compound & space group & case & expt. & theory & entropy S at T = 298.15 K [J/(mol K)] \\
\hline
AlIn₂N₃ & No. 164 & - & - & DFT-PBEsol & 120.66 \\
TaZr₂C₂N & No. 164 & - & - & PET-OMAD-S (machine-learned potential) & 110.46 \\
NiAs-type titanium(II) sulfide (TiS) & - & - & standard entropy 13.5 cal/(mol K) (298 K) & PET-OMAD-S (machine-learned potential) & 43.10 \\
hexagonal indium(III) nitride (InN) & - & - & standard entropy 10.4 cal/(mol K) (298.15 K) & PET-OMAD-S (machine-learned potential) & 46.90 \\
wurtzite AlP & P63mc & - & AlP (zincblende, F-43m): standard entropy 47.3 J/(mol K) (298.15 K) & PET-OMAD-S (machine-learned potential) & 43.88 \\
HfTaC₂ & No. 123 & - & - & PET-OMAD-S (machine-learned potential) & 81.28 \\
GaBNP & No. 156 & - & - & DFT-PBEsol & 55.72 \\
strontium digermanide (SrGe2) & No. 164 & - & - & PET-OMAD-S (machine-learned potential) & 117.99 \\
hexagonal diamond tin (Sn) & No. 194 & - & Sn (β (white), I41/amd): standard entropy 51.55 J/(mol K) (298.15 K) & PET-OMAD-S (machine-learned potential) & 45.90 \\
AlB2-type VB2 & P6/mmm & at 15 GPa & VB2 (P6/mmm) at ambient pressure: standard entropy 30.12 J/(mol K) (298.15 K) & PET-OMAD-S (machine-learned potential) & 28.716 \\
BAlPSb & P3m1 & - & - & PET-OMAD-S (machine-learned potential) & 89.12 \\
Al₃P₂As & No. 156 & - & - & PET-OMAD-S (machine-learned potential) & 143.16 \\
akimotoite (magnesium metasilicate) (MgSiO3) & No. 148 & at 9 gigapascals & MgSiO3 (R-3) at ambient pressure: standard entropy 53.7 J/(mol K) (298.15 K, thermal relaxation calorimetry) & DFT-PBEsol & 50.65 \\
osmium (Os) & No. 194 & at 6 gigapascals & Os (hcp, P63/mmc) at ambient pressure: standard entropy 32.6 J/(mol K) (298 K) & DFT-PBE & 32.15 \\
ZnKP & No. 194 & - & - & PET-OMAD-S (machine-learned potential) & 106.17 \\